Computed values

With r²SCAN, we obtain for Y2Ni17 [R-3m] a volume of 12.3 Å3/atom.
Calculations on alpha-KHF2 [I4/mcm] with r²SCAN yield a volume of 13.3 Å3/atom. When it is measured, the volume is 13.68 Å³/atom (diffraction).
With r²SCAN, we obtain for copper zirconium oxide (Cu₄ZrO₄) [P1] a volume of 11.1 Å3/atom.
Calculations on AlBaGaPo₄ [I222] with r2SCAN+rVV10 yield a volume of 37.3 Å3/atom.
Calculations on AlPSi [P3m1] (uniaxial strain ε = -3% along [0001]) with DFT-LDA yield a volume of 19.6 Å3/atom.
Calculations on B₂Br₈NaTl [R-3] with r2SCAN+rVV10 yield a volume of 27.3 Å3/atom.
Calculations on cuprite Cu₂O with PET-MAD-S 1.6 (machine-learned potential) yield a volume of 12.7 Å3/atom. Measurements on it find a volume of 12.96 Å³/atom (diffraction).
Calculations on Sc₂CoAg intermetallic [P4/mmm] (P = 6 GPa) with DFT-LDA yield a volume of 15.5 Å3/atom.
Calculations on CS₂ [P4₂/mnm] with r2SCAN+D3(BJ) yield a volume of 26.6 Å3/atom.
With r²SCAN, we obtain for TiIn2 [P4/mmm] a volume of 21.9 Å3/atom.
With r²SCAN, we obtain for scandium sodium selenide (ScNaSe₂) [R3m] a volume of 25.6 Å3/atom.
Calculations on BaLaIn₂ intermetallic [P4/mmm] with r²SCAN yield a volume of 34.7 Å3/atom.
Calculations on Sc4In3S [Cmmm] with GGA-PBEsol yield a volume of 22.3 Å3/atom.
With GGA-PBEsol, we obtain for Pb₃Se₂Sn₂Te₃ [R-3m] a volume of 30.4 Å3/atom.
Calculations on La3B2C2N2 [C2/m] with GGA-PBEsol yield a volume of 15.3 Å3/atom.
Calculations on Na9GdSi4S12 [C2] with r²SCAN yield a volume of 21.5 Å3/atom.
With GGA-PBEsol, we obtain for Li₂MgS₂Se₂Si [Pm] (Pm-ordered, unlike-pair fraction 58%) a volume of 21.5 Å3/atom.
Calculations on Mo₉Pd₂Pt intermetallic [C2/m] with GGA-PBEsol yield a volume of 15.2 Å3/atom.
With r²SCAN, we obtain for LaGa₂Al₂ intermetallic [I4/mmm] a volume of 20.3 Å3/atom.
With r²SCAN, we obtain for FePt2Ga [I4/mmm] a volume of 14.3 Å3/atom.
Calculations on BiClF₃Rb [C2/m] with r²SCAN yield a volume of 23.5 Å3/atom.
With rev-vdW-DF2, we obtain for tantalum tin sulfide (TaSn₃S₈) [P-3m1] (-1% (0001) biaxial strain) a volume of 21.8 Å3/atom.
Calculations on tin lead silicide (Sn₃Pb₂Si₃) [P3m1] with PET-OMAD-S (machine-learned potential) yield a volume of 30.1 Å3/atom.
Calculations on calcium silicide (CaSi₂) [I4₁/amd] with GGA-PBEsol yield a volume of 20.0 Å3/atom. As measured, CaSi2 (P-3m1) has a volume of 22.25 Å³/atom (diffraction).
With PET-OMat-S (machine-learned potential), we obtain for Sc₄AlGa₃ intermetallic [Cm] a volume of 20.1 Å3/atom.
Calculations on BaCaH2N2 [I41md] with GGA-PBEsol yield a volume of 14.3 Å3/atom.
Calculations on CaPd2Ga [R-3m] with r²SCAN yield a volume of 19.9 Å3/atom.
Calculations on tin silicide (Sn₂Si₃) [Cm] with PET-OMAD-S (machine-learned potential) yield a volume of 25.0 Å3/atom.
Calculations on FeBe3 [Pm-3m] with r²SCAN yield a volume of 8.5 Å3/atom.
Calculations on potassium calcium lead oxide (K₂CaPbO₄) [P2/m] with r²SCAN yield a volume of 15.7 Å3/atom.
Calculations on gold bismuth sulfide (Au₅BiS₄) [P-1] with PET-OMat-S (machine-learned potential) yield a volume of 24.7 Å3/atom.
With r²SCAN, we obtain for ThAu₂Al₂ intermetallic [P4/nmm] a volume of 20.1 Å3/atom.